Calculated properties

SrLiSbS₃ (#14) was studied in r2SCAN meta-GGA, where its mean phonon frequency (Li) equals 239 cm-1, its mean phonon frequency (Sr) equals 110 cm-1, its mean phonon frequency (Sb) equals 122 cm-1 and its mean phonon frequency (S) equals 206 cm-1.

EuCl₃ (#11) was studied in r2SCAN+rVV10, where its electrons per atom (filled shells, Eu 5d) equals 1.6, its electrons per atom (filled shells, Eu 4f) equals 6.3, its band centre from the valence band top (filled shells, Eu 4f) equals -1.06 eV, its electrons per atom (filled shells, Cl 3p) equals 5.3 and its band centre from the valence band top (filled shells, Cl 3p) equals -1.66 eV.

Mo3RhB3 (Cmcm) was studied in r2SCAN meta-GGA, where its reflectance (450 nm) equals 55 %, its reflectance (550 nm) equals 59 %, its reflectance (633 nm) equals 63 % and its reflectance (650 nm) equals 64 %.

TiPbSe₃ (#38) was studied in MACE-MPA-0 (machine-learned potential), where its volume equals 28 Å³/atom.

Within r2SCAN+rVV10, ULiRbSe₃ (#63) is found to have a volume of 28 Å³/atom.

cubic double perovskite MoCaBa₂O₆ was studied in r2SCAN meta-GGA (remark: has imaginary modes), where its electronic permittivity equals 4.44, its refractive index equals 2.11, its birefringence equals 0.000, its reflectance below the gap equals 0.127, its electronic polarisability equals 18.8 Å³ per formula unit and its highest polar longitudinal frequency equals 731 cm-1.

Within AMSET without the carriers' screening of phonons (r2SCAN's bands fitted to HSE06's, with spin-orbit coupling), NbCuK₂S₄ (#70) is found to have a mobility of holes at 600 K by AMSET of 1 cm²/(V s), a peak power factor with holes at 600 K by AMSET of 4.3 μW/(cm K²), a Seebeck coefficient with 10¹⁹ holes per cm³ at 600 K by AMSET of 583 μV/K, a peak figure of merit with holes at 600 K for an assumed lattice of 0.23, a mobility of holes at 600 K by AMSET along the second-best axis of 0.0 cm²/(V s) and a rate at which polar phonons scatter holes in the pure crystal at 600 K of 794.9 per ps.

The (001) surface of CaCuSi4O10 (P4/ncc) (ending in half a plane of Ca over CuO4, from the bulk band edges) was studied in HSE06 hybrid DFT, where its surface ionization energy equals 6.0 eV.

TcLa₇Br₁₂ (#148) was studied in HSE06 hybrid DFT, where its calculated band gap equals 0.4 eV.

Within GGA-PBEsol, GaLaY₂N (#123) is found to have a lowest optical phonon at the zone centre (negative if imaginary) of 65.28 cm⁻¹.

BiTiS₂ (#187) (applied [112̄0]–[0001] shear of +5.4%) was studied in GGA-PBEsol (remark: without LO-TO splitting), where its top optical phonon equals 410 cm-1.

Within HSE06 hybrid DFT, CuAgSbO₄ (#74) is found to have a calculated band gap of 1.8 eV.

Gd₂Ge₂O₇ (#227) was studied in HSE06 hybrid DFT, where its electronic permittivity equals 4.06, its refractive index equals 2.01, its birefringence equals 0.000, its reflectance below the gap equals 0.113 and its electronic polarisability equals 15.1 Å³ per formula unit. As measured, Gd2Ge2O7 (phase not stated) has a refractive index of 1.922.

Within HSE06 hybrid DFT, WYN₃ (#26) is found to have an electronic permittivity of 7.58, a refractive index of 2.75, a birefringence of 0.234, a reflectance below the gap of 0.218 and an electronic polarisability of 10.6 Å³ per formula unit.

SnZrV2Se8 (P2/m) (at 1 GPa) was studied in rev-vdW-DF2, where its density of states within about 0.4 eV of the Fermi level equals 0.551 states/eV per atom, its spin polarisation near the Fermi level equals 56.32 % and its largest spin moment on one atom equals 1.232 μB.

Within r2SCAN+U, K₂CoWO₁₀P₂ (#92) is found to have an electrons per atom (filled shells, P 3p) of 1.0, a band centre from the valence band top (filled shells, P 3p) of -5.65 eV, an electrons per atom (filled shells, O 2p) of 5.0 and a band centre from the valence band top (filled shells, O 2p) of -3.42 eV.

Within r2SCAN meta-GGA, SmTaO4 (P2/c) (at 300 K) is found to have a lattice thermal conductivity within one 100 nm grain (a) of 5.2 W/(m K), a lattice thermal conductivity within one 100 nm grain (b) of 4.0 W/(m K) and a lattice thermal conductivity within one 100 nm grain (c) of 5.5 W/(m K).

Ba₃Ge₆O₁₂N₂ (#147) was studied in r2SCAN meta-GGA, where its volume equals 15 Å³/atom.

GaCo₂BiS₆ (#11) was studied in r2SCAN meta-GGA, where its gap slope with pressure equals -0.9 meV/GPa, its calculated gap slope with log volume equals 0.05 eV, its calculated least direct gap slope with log volume equals -1.63 eV and its hydrostatic bulk modulus equals 59.2 GPa.

Ga₂IrRh (#123) was studied in r2SCAN meta-GGA, where its colour CIELAB (L*) equals 74, its colour CIELAB (a*) equals 0.00, its colour CIELAB (b*) equals -1 and its colour CIELAB (C*) equals 1.

Holes in Zn4SeS3 (P-43m) was studied in HSE06 with spin–orbit coupling, where its Seebeck coefficient at 600 K (doping 1e+18 per cm³) equals 645 μV/K, its Seebeck coefficient at 600 K (doping 1e+19 per cm³) equals 448 μV/K, its Seebeck coefficient at 600 K (doping 1e+20 per cm³) equals 260 μV/K and its Seebeck coefficient at 600 K (doping 1e+21 per cm³) equals 114 μV/K.

Y₂SiAs (#63) was studied in r2SCAN meta-GGA, where its elastic constant (C44) equals 35.7 GPa, its elastic constant (C55) equals 94.3 GPa and its elastic constant (C66) equals 50.0 GPa.

YIrSi3 (I4mm) was studied in r2SCAN meta-GGA, where its field gradient Vzz (Y) equals 2.25 ×10²¹ V/m² and its field gradient's asymmetry (Y) equals 0.00.

clinopyroxene MgGeO3 (C2/c) was studied in the RPA on two polymorphs, where its correction by the RPA to the energy above the start equals 0.0 meV per atom, its energy above the start by the RPA equals 0.0 meV per atom and its lowering by the RPA of the energy above the start equals 0.0 meV per atom.

Within r2SCAN meta-GGA, Au₂CaP₄ (#139) (constrained to the CaNi₂P₄ lattice) is found to have a mean distance to the nearest neighbour of 2.240 Å and a mean distance from the Au site to its 4 nearest neighbours of 2.282 Å.

Within r2SCAN meta-GGA, AgSr₅O₆ (#12) is found to have an elastic constant (C44) of 37.1 GPa, an elastic constant (C55) of 46.9 GPa, an elastic constant (C66) of 35.1 GPa, an elastic constant (C15) of 8.3 GPa, an elastic constant (C25) of 2.8 GPa and an elastic constant (C35) of 13.7 GPa.

A neutral N interstitial in Mg3HfTi2N6 (C2/m) (48-atom cell) was studied in r2SCAN meta-GGA, where its net spin moment of the cell equals 1 μB and its largest spin moment on one atom equals 0.250 μB.

Within r2SCAN meta-GGA, Rh₄VMg₃ (#123) is found to have a nearest neighbours (V–Rh) of 2.58 Å and a nearest neighbours (Mg–Rh) of 2.63 Å.

Within PBEsol+D3(BJ), SnSrN₂ (#122) is found to have a hole mass (harmonic mean over directions) of 0.569 m_e.

kesterite SnZnCu₂S₄ was studied in vdW-DF-cx, where its energy of formation equals -0.5 eV/atom. As measured, it has a formation enthalpy of -0.6058 eV/atom.

Ta4Mn3 (I4/mmm) was studied in GGA-PBEsol, where its volume equals 14 Å³/atom.

Within r2SCAN meta-GGA, CaCuScS3 (Pnma) is found to have a volume of 19 Å³/atom.